Simulation summary

At the r2SCAN level, stannite Cu2CdSiTe4 (I-42m) shows a volume of 28.0 Å³ per atom.

At the HSE06 level, cubic double perovskite Sr2AlNbO6 shows a volume of 11.7 Å³ per atom.

According to r2SCAN, tetragonal GeOSe (P-4) has a volume of 21.1 Å³ per atom.

At the PET-MAD-S 1.6 (machine-learned potential) level, monoclinic Cd7S4TeSe2 (Cm) shows a volume of 27.6 Å³ per atom.

According to r²SCAN+rVV10, monoclinic Nb3Te4S2 (C2/m) has a volume of 24.8 Å³ per atom.

At the RPBE level, orthorhombic CsDyZnTe3 (Cmcm) shows a volume of 40.3 Å³ per atom. Experimentally, CsDyZnTe3 (Cmcm) has a volume of 35.46 Å³/atom (153 K, diffraction).

According to r2SCAN, cubic V6AlAs (Pm-3) has a volume of 13.4 Å³ per atom.

According to PBEsol, BaAg3Al5 (Cmcm) has a volume of 20.5 Å³ per atom.

At the r2SCAN level, monoclinic Au2TaF3 (P2_1/m) shows a volume of 17.1 Å³ per atom.

According to HSE06, hexagonal PtNi2Cu3 (P-6m2) has a volume of 12.2 Å³ per atom.

At the r²SCAN+U+rVV10 level, Na2MnCl5 (Cmcm) shows a volume of 25.6 Å³ per atom.

At the r2SCAN level, GdCo5 (P6/mmm) shows a volume of 13.9 Å³ per atom. As measured, GdCo5 (P6/mmm) has a volume of 14.12 Å³/atom (diffraction).

According to r2SCAN, monoclinic SrZrO3 (C2/m) has a volume of 15.3 Å³ per atom. In experiments on SrZrO3 (Pnma), the volume is 13.79 Å³/atom (diffraction).

At the r2SCAN level, tetragonal Zn2SnGeP4 (I-4) shows a volume of 21.2 Å³ per atom.

At the r2SCAN level, tetragonal YAu2GaAl (P4/nmm) shows a volume of 19.5 Å³ per atom.

At the r²SCAN+D4 level, tetragonal RbCuS (I4/mmm) (I-4m2 starting geometry) shows a volume of 32.2 Å³ per atom.

At the vdW-DF3-opt2 level, cubic Be3HgS4 (P-43m) shows a volume of 17.0 Å³ per atom.

At the PET-MAD-S 1.6+D3(BJ) (machine-learned potential) level, AlN (P42/mnm) (+1% biaxial strain in the (110) plane) shows a volume of 10.9 Å³ per atom. In experiments on unstrained AlN (P63mc), the volume is 10.43 Å³/atom (diffraction).

At the r2SCAN level, triclinic Fe2Al2Si3 (P-1) shows a volume of 14.3 Å³ per atom.

At the SG4 level, rhombohedral V2TiZr2N5 (R3m) (-1.5% uniaxial deformation along [0001]) shows a volume of 9.9 Å³ per atom.

According to PBEsol, tetragonal Ga2AlP2As (I-4m2) (P = 4 GPa) has a volume of 20.1 Å³ per atom.

At the r2SCAN level, βII-Li2ZnSiO4 shows a volume of 10.1 Å³ per atom.

According to PBEsol, cubic LiZrCu4 (F-43m) has a volume of 13.5 Å³ per atom.

At the r2SCAN level, tetragonal Li2TlHgF8 (I-4m2) shows a volume of 13.2 Å³ per atom.